NbO2(ClO2) (space group Pc) was studied in r2SCAN, of the electrons alone, at long wavelengths, where its birefringence equals 0.318 and its index of refraction equals 2.110. Within HSE06+D3, of the electrons alone, at long wavelengths, CaBe2As2 (space group P-3m1) is found to have a birefringence of 0.105 and an index of refraction of 2.991. Within r2SCAN, of the electrons alone, at long wavelengths, LiY3SiS7 (space group P63) is found to have a birefringence of 0.016 and an index of refraction of 2.543. Within r2SCAN, of the electrons alone, at long wavelengths, In2Te2BrCl (space group Pm) is found to have a birefringence of 0.384 and an index of refraction of 2.363. Within r2SCAN, of the electrons alone, at long wavelengths, Na2PdS2 (space group Immm) is found to have a birefringence of 1.059 and an index of refraction of 2.508. Within r2SCAN, of the electrons alone, at long wavelengths, LiTl2LaCl6 (space group Fm-3m) is found to have a birefringence of 0.000 and an index of refraction of 1.850. RaPbHf2S6 (space group R3) was studied in r2SCAN, of the electrons alone, at long wavelengths, where its birefringence equals 0.088 and its index of refraction equals 2.933. Within r2SCAN, of the electrons alone, at long wavelengths, B2O3-I is found to have a birefringence of 0.023 and an index of refraction of 1.656. In experiments on it, the size of the birefringence is 0.033 (hexagonal) and the refractive index is 1.648 (hexagonal, at 589 nm, only one index listed). NaAl2Se3I (space group Cm) was studied in r2SCAN, of the electrons alone, at long wavelengths, where its birefringence equals 0.144 and its index of refraction equals 2.035. TaOF3 (space group Imm2) was studied in r2SCAN, of the electrons alone, where its birefringence equals 0.427 and its index of refraction equals 1.785. Within r2SCAN, of the electrons alone, K6PdTe2 (space group P-6) is found to have a birefringence of 0.272 and an index of refraction of 2.209. ZnAl2SiP4 (space group P222_1) was studied in r2SCAN, of the electrons alone, at long wavelengths, where its birefringence equals 0.035 and its index of refraction equals 2.878. Within r2SCAN, of the electrons alone, SrSiF6 (space group R-3m) is found to have a birefringence of 0.023 and an index of refraction of 1.461. LiGeBO4 (space group P6_3) was studied in r2SCAN, of the electrons alone, at long wavelengths, where its birefringence equals 0.026 and its index of refraction equals 1.531. As measured, LiGeBO4 (I-4) has a refractive index of 1.6857 (at 589 nm, middle principal value). Within HSE06, of the electrons alone, at long wavelengths, Mg7H12F2 (space group Cm) is found to have a birefringence of 0.197 and an index of refraction of 1.535. tetragonal BiOCl (space group P4/nmm) was studied in r2SCAN, of the electrons alone, at long wavelengths, where its birefringence equals 0.294 and its index of refraction equals 2.354. In the lab, it shows a size of the birefringence of 0.03 (bismoclite, at 589 nm) and a refractive index of 2.15 (at 589 nm, 298 K). RbCl5 (space group I4/mmm) was studied in r2SCAN, of the electrons alone, at long wavelengths, where its birefringence equals 0.556 and its index of refraction equals 1.676. Ra2MgF6 (space group Fm-3m) was studied in HSE06, of the electrons alone, at long wavelengths, where its birefringence equals 0.000 and its index of refraction equals 1.530. Zn2(NO3)Cl3 (space group C2) was studied in r2SCAN, of the electrons alone, at long wavelengths, where its birefringence equals 0.084 and its index of refraction equals 1.641. Li2Be(CN2)2 (space group Ccce) was studied in HSE06, of the electrons alone, at long wavelengths, where its birefringence equals 0.477 and its index of refraction equals 1.700. WOBr3 (space group Immm) was studied in r2SCAN, of the electrons alone, at long wavelengths, where its birefringence equals 0.583 and its index of refraction equals 2.541. BeF2 (space group I-43m) was studied in r2SCAN, of the electrons alone, at long wavelengths, where its birefringence equals 0.000 and its index of refraction equals 1.243. Experiment gives BeF2 (amorphous) a refractive index of 1.275 (visible light, printed wavelength doubtful). Within HSE06, of the electrons alone, at long wavelengths, cubic perovskite AgMgF3 (space group Pm-3m) is found to have a birefringence of 0.000 and an index of refraction of 1.560. Within r2SCAN, of the electrons alone, at long wavelengths, Sc(IO3)3 (space group R-3) is found to have a birefringence of 0.140 and an index of refraction of 1.995. Measurements on Sc(IO3)3 (P63) find a size of the birefringence of 0.219 (at 546 nm).